Calculated properties

Crystal	Space group	System	Theory	Remark	Volume per atom [Å³/atom]	experiment
SnTe2	P63/mmc	-	vdW-DF3-opt2	-	31	-
Cr2Co2AlGa	Amm2	1 + 1 superlattice	PBEsol	-	11	-
ZrTaNb6	Amm2	-	OFR2	-	18	-
HgCdC₄N₄S₄	I4̄	uniaxial [100] strain of -1.5%	r2SCAN	-	20	-
MnInPO₄	Pna2₁	-	r²SCAN+U	-	15	-
WMo	P2₁/m	-	r2SCAN	-	16	-
YZnNS	R-3m	-	r²SCAN+D3(BJ)	-	17	-
MnCoGe	Ima2	-	r2SCAN	-	13	-
In₃BSbAs₃	R3m	-	PBEsol	-	26	-
InGa3Al4P8	R3m	-	GFN1-xTB (tight binding)	-	22	-
CoNiFe	Imm2	-	EAM (force field)	-	11	-
CuPtSc₂O₆	C2/m	-	r2SCAN	-	11	-
Mn₅Ge₂Si	Cmcm	-	r2SCAN	-	13	-
CsAsIF₃	C2/m	-	r2SCAN	-	27	-
ScRu₃Al₂	P3̄m1	-	r2SCAN	-	14	-
C₆H₄Br₂O₂Se	Pc	-	r²SCAN+D3(BJ)	-	14	volume = 13.96 Å³/atom (120 K, diffraction)
Ag₂HfSe₃	Imm2	-	rev-vdW-DF2	-	28	-
Cd₂MgZn₃O₆	P1	-	MACE-MPA-0 (machine-learned potential)	-	14	-
Ba2PdZn4Si3	P-4m2	-	r2SCAN	-	21	-
nickel germanate	Fd3̄m	uniaxial [110] strain of +1.5%	HSE06	-	10	-
Sr₂Pt₇Al₁₂	P6̄	-	r2SCAN	-	17	-
lanthanum iron borate	R32	-	r²SCAN+U	-	10	volume = 10.09 Å³/atom (diffraction)
Fe₂CoPt	P4/mmm	-	r2SCAN	-	13	-
Fe14CoSi	Cmmm	-	r2SCAN	-	12	-
cadmium metasilicate	P2₁/c	-	rVV10	-	13	volume = 12.62 Å³/atom (293 K, diffraction)
Sc2TiB6	P6/mmm	-	r²SCAN+rVV10	-	10	-
Ge₃Te₄	R3̄m	-	r²SCAN+D4	-	27	-
Heusler MgPd₂In	-	-	r2SCAN	-	17	-
zinc-blende gallium nitride	-	(110) biaxial strain, ε = +2%	PET-OMat-S (machine-learned potential)	-	12	unstrained GaN (P63mc): volume = 11.52 Å³/atom (diffraction)
Sr₀.₈₈₆Ba₀.₁₁₄O₂	I4/mmm	disordered solid solution	r2SCAN	The cell didn't keep the structure that is given, since the atoms of one kind of site moved 0.15 Å together, so its values are those of a distorted form	15	-
NaAlCrF₆	Imma	-	r²SCAN+U	-	13	-
HgSnAs₂	Pmn2₁	-	PBEsol	-	29	-